Simulation summary

crystal; space group; case; functional; remark; result; expt.
La2Mg3Ge6; Cmcm; -; DFT-r2SCAN; -; "mean atoms-in-molecules (AIM) basin volume for La 23.7 Å³; mean atoms-in-molecules (AIM) basin volume for Mg 6.9 Å³; mean atoms-in-molecules (AIM) basin volume for Ge 29.6 Å³"; -
GaOF; P41212; holes; HSE06 + spin-orbit coupling; -; "thermopower at 600 K for a doping level of 1e+18 cm⁻³ 766 μV K⁻¹; thermopower at 600 K for a doping level of 1e+19 cm⁻³ 568 μV K⁻¹; thermopower at 600 K for a doping level of 1e+20 cm⁻³ 371 μV K⁻¹; thermopower at 600 K for a doping level of 1e+21 cm⁻³ 186 μV K⁻¹"; -
Zn2GaSn; I-42d; -; DFT-r2SCAN; -; "Zn 3d PDOS at EF (states/eV/Zn atom) 0.011; Ga 4s PDOS at EF (states/eV/Ga atom) 0.074; Ga 4p PDOS at EF (states/eV/Ga atom) 0.31; Sn 5s PDOS at EF (states/eV/Sn atom) 0.051; Sn 5p PDOS at EF (states/eV/Sn atom) 0.60"; -
Hf2Cr3Ir; P63/mmc; -; DFT-r2SCAN; -; "number of electrons in occupied 5d states per Hf atom 3.0; occupied Hf 5d band center relative to the Fermi level -2.27 eV; number of electrons in occupied 3d states per Cr atom 5.1; occupied Cr 3d band center relative to the Fermi level -2.05 eV; number of electrons in occupied 5d states per Ir atom 7.9; occupied Ir 5d band center relative to the Fermi level -3.61 eV"; -
KSbP2Se6; P2_1; -; r2SCAN+rVV10; -; "volumetric mass density 4.21 g/cc; energy above the convex hull of competing phases -26 meV atom⁻¹; atomization energy per atom 3.15 eV/atom"; -
FeSeS; Pmn2_1; T = 600 K; DFT-r2SCAN; -; "phonon frequency below which 50% of the heat is carried 119 cm⁻¹; phonon frequency below which 90% of the heat is carried 240 cm⁻¹"; -
TiCo2Cu; P4/mmm; -; DFT-r2SCAN; metallic, and in good metals electrons carry most of the heat; "ratio of bulk to shear moduli (K/G) 1.82; compressional wave velocity 6.31 km s⁻¹; shear wave velocity 3.55 km s⁻¹; mean sound velocity vm 3.95 km s⁻¹; Debye temperature θD 519 K; minimum phonon thermal conductivity 1.5 W/(m K)"; -
Sc2Mg5Al; Amm2; -; DFT-r2SCAN; -; worst-axis resistivity scaling figure of merit ρ0 × λ 21.1 ×10⁻¹⁶ Ω m²; -
In2SnO5; Cmcm; F on O's site, site 8f at 0 0.05 0.12, in the growth that favours it most; r2SCAN with HSE06 band edges; -; formation energy with the Fermi level at midgap -1.35 eV; -
La3MgZn4; R-3m; -; DFT-r2SCAN; -; "modulus of elasticity in shear 21.7 GPa; modulus of elasticity 56.6 GPa; Poisson's ratio (μ) 0.31; volumetric mass density 5.94 g/cc; incompressibility K 48.5 GPa; universal anisotropy index A^U 0.19"; -
Sr2SnS4; Ama2; -; r2SCAN+rVV10; -; "me* along c 0.45 m_0; effective mass of electrons along the crystallographic a axis 0.63 m_0; conduction-band effective mass along b 0.67 m_0"; -
Zr6ZnGa; P4/mmm; -; DFT-r2SCAN; -; "mean atoms-in-molecules (AIM) basin volume for Zr 19.4 Å³; mean atoms-in-molecules (AIM) basin volume for Zn 22.9 Å³; mean atoms-in-molecules (AIM) basin volume for Ga 24.8 Å³"; -
AlB4P5; R3m; -; DFT-PBEsol; -; DOS within ~0.2 eV of EF 0.126 states/eV per atom; -
RuAu5Zn6; Cmmm; -; DFT-r2SCAN; -; E_f -0.17 eV/atom; -
NH4(HF)3F; R3c; -; r2SCAN+rVV10; -; "electron mass m* in the basal (ab) plane 0.58 m_0; me* along c 0.60 m_0"; -
InGaAs2 (001) covered by Sc5Si3; -; -; DFT-r2SCAN; -; interfacial energy per unit area (γ_int) -0.64 J m-2; -
Ti3SnO8; Immm; O vacancy, site 4i at 0 0 0.31, in the growth that favours it most; r2SCAN with HSE06 band edges; "further charges may be stable; By its imaginary polar vibration the perfect crystal would distort at 0 K, and these numbers are for the undistorted form"; "defect formation energy at the valence band maximum (q = +2) -3.93 eV; defect formation energy at the valence band maximum (q = +1) -0.86 eV"; -
CaVSi2O7; C2; -; r2SCAN+U; -; "stiffness matrix element C11 318 GPa; stiffness matrix element C12 103 GPa; stiffness matrix element C13 120 GPa; stiffness matrix element C22 208 GPa; stiffness matrix element C23 124 GPa; stiffness matrix element C33 251 GPa"; -
LaAu3F12; R-3c; -; DFT-r2SCAN; -; electron effective mass m* 8.90 m_0; -
Ba2MgAl2As4; C2/m; -; r2SCAN+rVV10; -; "conduction-band effective mass along b 0.14 m_0; me* (11° from [001]) 0.80 m_0; effective electron mass at 11° to the a* axis 1.5 m_0"; -
RuPt5Ag4Cu4; P1; -; DFT-PBEsol; -; mean nearest-neighbour (NN) distance of ruthenium for a coordination number of 12 2.713 Å; -
SiSn; P2/m; neutral Si-on-Sn antisite (next to 4 Sn), 24-atom cell; DFT-PBEsol; -; "mean radial shift ⟨Δr⟩ of the defect's first neighbours (negative if inward) -0.153 Å; largest displacement of a host atom 0.223 Å"; -
Y3Ni6Ge2; Im-3m; -; DFT-r2SCAN; -; "imaginary dielectric function ε2 (interband only) at 3 eV 11; imaginary dielectric function ε2 (interband only) at 5 eV 6.5"; -
Tm2OsB6; Pbam; 189Os Mössbauer spectroscopy; DFT-r2SCAN; -; Os IS (vs. 189Ir source) 0.02 mm/s; -
wurtzite CdO; P6_3mc; -; r2SCAN shifted to the HSE06 gap; -; "refractive index n (λ → ∞) 2.32; electronic contribution to the dielectric constant 5.37; 589 nm refractive index 2.15; Δn(λ → ∞) 0.087; Δn at 589 nm 0.123; optical absorption edge at 1 μm⁻¹ (direct transitions only) 1.11 eV"; "CdO (Fm-3m): electronic permittivity = 5.4; CdO (phase not stated): refractive index = 2.49 (298 K, lithium line)"
MnCo2Zn3; Cmmm; -; DFT-PBEsol; -; net spin moment 0.88 μB per atom; -
Ba2RhPt4Sb3; P-4m2; -; DFT-r2SCAN; -; "unsigned on-site spin magnetic moment (Rh, w/ SOC) 0.82 μB; total spin magnetization with SOC 1.13 μB per formula unit"; -
TlBiVI6; P312; -; r2SCAN+U+rVV10; -; net spin moment 0.00 μB per atom; -
Zr4Ge4Si; Pmmn; element: Si; DFT-r2SCAN; -; "surface energy γ of the lowest-energy face in its most stable termination 1.20 J m-2; work function of the most stable termination of the lowest-energy surface 4.38 eV; silicon share of the lowest-energy facet viewed down the surface normal 0.00 %"; -
(1-11) C18H36La2O18S6 surface; P-1; terminated by HO (out of CH3O2S), with 2 H, C, CH, O, HOS, CO, CH2OS (out of CH3O2S) and H beneath; r2SCAN+rVV10; -; tensile surface stress τ averaged over in-plane directions 0.3 N/m; -
AgAlSe2; P4_2/m; -; r2SCAN+rVV10; -; E_f -0.61 eV/atom; -
Mn5(SO4)(OH)8; P-1; -; r2SCAN+U; -; "Vzz at the S nucleus -1.52 ×10²¹ V/m²; asymmetry parameter η of the S EFG tensor 0.98; magnitude of the S quadrupole coupling constant 2.55 MHz; highest S NQR frequency 1.46 MHz"; -